First-principles data

fluorite-type SrCl$_2$, 0.5 GPa by PET-OMAD-S (machine-learned potential) => lowest zone-center optical phonon frequency (negative if imaginary) 144.1 1/cm, average linear thermal expansion coefficient at room temperature 23.00 ppm/K, Grüneisen constant γ at room temperature 1.840, constant-pressure heat capacity at room temperature 74.73 J/(mol K), S_298.15 113.82 J/(mol K) [measured: SrCl2 (Fm-3m) at ambient pressure: linear thermal expansion coefficient 24.2 10⁻⁶/K (300 K, cast, smoothed values, fused quartz push-rod dilatometry), heat capacity 76 J/(mol K) (298 K); SrCl2 (α, Fm-3m) at ambient pressure: standard entropy 114.85 J/(mol K) (298 K)]
tetragonal Zr$_4$CN$_3$ (space group P4/mmm), temperature: 300 by PET-OMAD, anharmonic (SCPH), at 300 K, on a structure that the potential relaxed and DFT didn't => volume at room temperature from SCPH with a machine-learned potential 12.12 A^3/atom, SCPH vibrational entropy S$_{vib}$ at room temperature (MLIP) 148.0 J/(mol K)
cubic Sc$_4$Pt$_7$Ga$_6$ (space group Im$\bar{3}$m) by PBEsol, quasi-harmonic to first order, at constant pressure, with the electrons' part, if any => isobaric heat capacity C$_p$ at room temperature (PBEsol) 413 J/(mol K)
Sc₂AgBe intermetallic (space group Fm-3m) by a learned potential, harmonic, at constant volume, on a structure that the potential relaxed and DFT didn't => lattice specific heat C$_v$ at 298 K (harmonic phonons, ML potential) 91.6 J/(mol K)
hexagonal NbVN$_2$ (space group P$\bar{6}$m2) by DFT-PBEsol => S_298.15 50.96 J/(mol K)
tetragonal Pm$_2$AuZn (space group P4/mmm) by PBEsol, harmonic => PBEsol vibrational entropy S$_{vib}$ at 298 K 197.2 J/(mol K), PBEsol-calculated frequency of the lowest-lying cell-doubling phonon (negative for an unstable mode) 19 1/cm, highest zone-centre vibrational frequency in PBEsol neglecting LO–TO splitting 124 1/cm, mean vibrational frequency calculated with the PBEsol functional 86 1/cm, E$_{ZPE}$ from PBEsol phonons 16.1 meV per atom, PBEsol first phonon gap edge ratio (upper/lower, 1 if gapless) 1
pyrite-type OsSe$_2$ by PET-OMAD-S (machine-learned potential) => lowest zone-center optical phonon frequency (negative if imaginary) 111.6 1/cm, average linear thermal expansion coefficient at room temperature 7.864 ppm/K, Grüneisen constant γ at room temperature 1.704, constant-pressure heat capacity at room temperature 70.32 J/(mol K), S_298.15 88.17 J/(mol K)
rock-salt SrO (space group Fm$\bar{3}$m), 3 GPa by DFT-PBEsol => average linear thermal expansion coefficient at room temperature 10.58 ppm/K, Grüneisen constant γ at room temperature 1.517, constant-pressure heat capacity at room temperature 45.14 J/(mol K), S_298.15 52.74 J/(mol K) [measured: SrO (B1, Fm-3m) at ambient pressure: heat capacity 45.4 J/(mol K) (298 K); SrO (Fm-3m) at ambient pressure: standard entropy 54.4 J/(mol K) (298 K); SrO (NaCl structure, Fm-3m) at ambient pressure: Grüneisen parameter 1.68 (from thermal data); SrO (cubic, Fm-3m) at ambient pressure: linear thermal expansion coefficient 13.5 10⁻⁶/K (293 to 923 K)]
Ba₃CdON₂ (space group P4/mmm) by a learned potential, harmonic, on a structure that the potential relaxed and DFT didn't => ω$_{upper}$/ω$_{lower}$ of the lowest phonon gap (MLIP, 1 if none) 1.22, zero-point vibrational energy (ZPVE) from a machine-learning interatomic potential 34.5 meV per atom, harmonic lattice entropy at 298 K from ML force field phonons 246.4 J/(mol K)
α-Na$_3$AlF$_6$ by r2SCAN, harmonic => r2SCAN ratio of the top to the bottom of the first phonon gap (1 if gapless) 1.19, E$_{ZPE}$ (r2SCAN) 54.2 meV per atom, vib. entropy (298 K, r2SCAN) 226 J/(mol K) [measured: standard entropy 238.5 J/(mol K) (298.15 K, evaluated compilation)]
orthorhombic Er$_3$Ni$_2$Al$_2$Si$_2$ (space group Amm2) by a learned potential, harmonic, on a structure that the potential relaxed and DFT didn't => ω$_{upper}$/ω$_{lower}$ of the lowest phonon gap (MLIP, 1 if none) 1.09, zero-point vibrational energy (ZPVE) from a machine-learning interatomic potential 36.2 meV per atom, harmonic lattice entropy at 298 K from ML force field phonons 274.5 J/(mol K)
KYS2 (space group R-3m) by DFT-PBEsol => S_298.15 126.76 J/(mol K)
DyTl3 (space group Pm-3m) by PBEsol, quasi-harmonic to first order, at constant pressure => isobaric heat capacity C$_p$ at room temperature (PBEsol) 104.0 J/(mol K)
tetragonal TaIrCo$_2$ (space group P4/mmm) by PET-OMAD-S (machine-learned potential) => lowest zone-center optical phonon frequency (negative if imaginary) 127.0 1/cm, average linear thermal expansion coefficient at room temperature 5.999 ppm/K, Grüneisen constant γ at room temperature 1.651, constant-pressure heat capacity at room temperature 94.16 J/(mol K), S_298.15 121.36 J/(mol K)
Ba3In2N4 (space group Pnna) by a learned potential, harmonic, on a structure that the potential relaxed and DFT didn't => ω$_{upper}$/ω$_{lower}$ of the lowest phonon gap (MLIP, 1 if none) 1.03, zero-point vibrational energy (ZPVE) from a machine-learning interatomic potential 42.7 meV per atom, harmonic lattice entropy at 298 K from ML force field phonons 280.8 J/(mol K)
cubic LaPd$_4$Ge$_{12}$ (space group Im$\bar{3}$) by a learned potential, quasi-harmonic to first order, at constant pressure, on a structure that the potential relaxed and DFT didn't => heat capacity at constant pressure at 300 K by a learned potential 408 J/(mol K)
tetragonal YC2 (space group I4/mmm) by PBEsol, harmonic, at constant volume => vibrational heat capacity at 298 K from PBEsol harmonic phonon calculations 55.8 J/(mol K)
RuOsAl4 (space group Cmmm) by DFT-PBEsol => average linear thermal expansion coefficient at room temperature 7.621 ppm/K, Grüneisen constant γ at room temperature 1.683, constant-pressure heat capacity at room temperature 130.20 J/(mol K), S_298.15 134.76 J/(mol K)
cubic ZrCu$_2$Zn (space group Fm$\bar{3}$m), element: Zn by PBEsol, harmonic => PBEsol first phonon gap edge ratio (upper/lower, 1 if gapless) 1.05, E$_{ZPE}$ from PBEsol phonons 27.8 meV per atom, PBEsol vibrational entropy S$_{vib}$ at 298 K 143.2 J/(mol K), normalized first moment of the Zn partial phonon DOS (PBEsol) 146 1/cm, PBEsol average force constant of zinc 86 N/m, PBEsol rms displacement of Zn along one axis at 0 K 0.0439 Å
tetragonal Ga$_2$NAs (space group P$\bar{4}$m2) by PET-OMAD-S (machine-learned potential) => lowest zone-center optical phonon frequency (negative if imaginary) 109.3 1/cm, average linear thermal expansion coefficient at room temperature 9.437 ppm/K, linear thermal expansion coefficient perpendicular to the c axis at room temperature -5.610 ppm/K, linear thermal expansivity along c at room temperature 39.53 ppm/K, Grüneisen constant γ at room temperature 1.355, constant-pressure heat capacity at room temperature 87.00 J/(mol K)
tetragonal CdGaAlS$_4$ (space group I$\bar{4}$) by a learned potential, harmonic, on a structure that the potential relaxed and DFT didn't => ω$_{upper}$/ω$_{lower}$ of the lowest phonon gap (MLIP, 1 if none) 1.15, zero-point vibrational energy (ZPVE) from a machine-learning interatomic potential 45.2 meV per atom, harmonic lattice entropy at 298 K from ML force field phonons 194.6 J/(mol K)
monoclinic SbBO$_3$ (space group P2$_1$/c) by a learned potential, harmonic, on a structure that the potential relaxed and DFT didn't => ω$_{upper}$/ω$_{lower}$ of the lowest phonon gap (MLIP, 1 if none) 1.11, zero-point vibrational energy (ZPVE) from a machine-learning interatomic potential 95.9 meV per atom, harmonic lattice entropy at 298 K from ML force field phonons 92.5 J/(mol K)
LuScP2O8 (space group I-4m2) by PET-OMAD-S (machine-learned potential) => average linear thermal expansion coefficient at room temperature 9.608 ppm/K, linear thermal expansion coefficient perpendicular to the c axis at room temperature 12.94 ppm/K, linear thermal expansivity along c at room temperature 2.943 ppm/K, Grüneisen constant γ at room temperature 1.720, constant-pressure heat capacity at room temperature 205.6 J/(mol K), S_298.15 193.3 J/(mol K)
tetragonal SmMo$_2$Si$_2$C (space group P4/mmm) by PBEsol, quasi-harmonic to first order, at constant pressure => isobaric heat capacity C$_p$ at room temperature (PBEsol) 130.8 J/(mol K)
rock-salt CsCl by DFT-PBE => average linear thermal expansion coefficient at room temperature 42.24 ppm/K, Grüneisen constant γ at room temperature 1.685, constant-pressure heat capacity at room temperature 52.46 J/(mol K), S_298.15 108.18 J/(mol K) [measured: CsCl (CsCl structure, Pm-3m): linear thermal expansion coefficient 47 10⁻⁶/K (300 K, X-ray diffraction), heat capacity 52.46 J/(mol K) (299 K); CsCl (Pm-3m): Grüneisen parameter 1.97 (expansion); CsCl (cubic, Pm-3m): standard entropy 101.2 J/(mol K) (298 K)]
CaNiH3 (space group Pm-3m) by PBEsol, harmonic => PBEsol first phonon gap edge ratio (upper/lower, 1 if gapless) 2.71, E$_{ZPE}$ from PBEsol phonons 120.4 meV per atom, PBEsol vibrational entropy S$_{vib}$ at 298 K 64.5 J/(mol K), vibrational heat capacity at 298 K from PBEsol harmonic phonon calculations 64.0 J/(mol K), wavenumber of the octahedral tilting phonon from DFT-PBEsol (imaginary modes listed as negative) 698 1/cm
tetragonal LiFeAs (space group P4/nmm), double counting: fixed, kelvin: 600 by PBEsol+DMFT at 600 K with a fixed double counting, paramagnetic => DMFT spectral gap in the paramagnetic state 0.0 eV, mass renormalisation factor within DMFT 2.8, Sommerfeld parameter γ per f.u. in dynamical mean-field theory (DMFT) 13.1 mJ/(mol K²), largest PM-state long-lived site magnetic moment along one axis calculated with DMFT 1.2 Bohr magnetons, largest DMFT instantaneous on-site magnetic moment (z component) 2.13 Bohr magnetons [measured: LiFeAs (P4/nmm): Sommerfeld coefficient 9.99 mJ/(mol K²) (above the critical temperature, by relaxation calorimetry, on a single crystal)]
triclinic Eu$_2$Cr$_5$O$_{10}$ (space group P$\bar{1}$) by PET-OMat, harmonic, on a structure that the potential relaxed and DFT didn't => ω$_{upper}$/ω$_{lower}$ of the lowest phonon gap (MLIP, 1 if none) 1, zero-point vibrational energy (ZPVE) from a machine-learning interatomic potential 66.6 meV per atom, harmonic lattice entropy at 298 K from ML force field phonons 308 J/(mol K)
Hf3Be4H (space group Imm2) by PBEsol, harmonic => PBEsol first phonon gap edge ratio (upper/lower, 1 if gapless) 1.26, E$_{ZPE}$ from PBEsol phonons 76.8 meV per atom, PBEsol vibrational entropy S$_{vib}$ at 298 K 174.4 J/(mol K), vibrational heat capacity at 298 K from PBEsol harmonic phonon calculations 143.2 J/(mol K)
tetragonal ScAl$_2$N$_3$ (space group I$\bar{4}$m2) by PET-OMAD-S (machine-learned potential) => lowest zone-center optical phonon frequency (negative if imaginary) 209.8 1/cm, average linear thermal expansion coefficient at room temperature 3.673 ppm/K, Grüneisen constant γ at room temperature 0.810, constant-pressure heat capacity at room temperature 100.26 J/(mol K), S_298.15 75.78 J/(mol K)
wurtzite MgTe by PET-OMAD-S (machine-learned potential) => lowest zone-center optical phonon frequency (negative if imaginary) 35.44 1/cm, average linear thermal expansion coefficient at room temperature 1.057 ppm/K, linear thermal expansion coefficient perpendicular to the c axis at room temperature 0.931 ppm/K, linear thermal expansivity along c at room temperature 1.309 ppm/K, Grüneisen constant γ at room temperature 0.098, constant-pressure heat capacity at room temperature 47.00 J/(mol K)
orthorhombic Tl$_2$Cd$_2$Te$_3$ (space group Cmc2$_1$) by PET-MAD, harmonic, on a structure that the potential relaxed and DFT didn't => ω$_{upper}$/ω$_{lower}$ of the lowest phonon gap (MLIP, 1 if none) 1, zero-point vibrational energy (ZPVE) from a machine-learning interatomic potential 14.3 meV per atom, harmonic lattice entropy at 298 K from ML force field phonons 378.0 J/(mol K)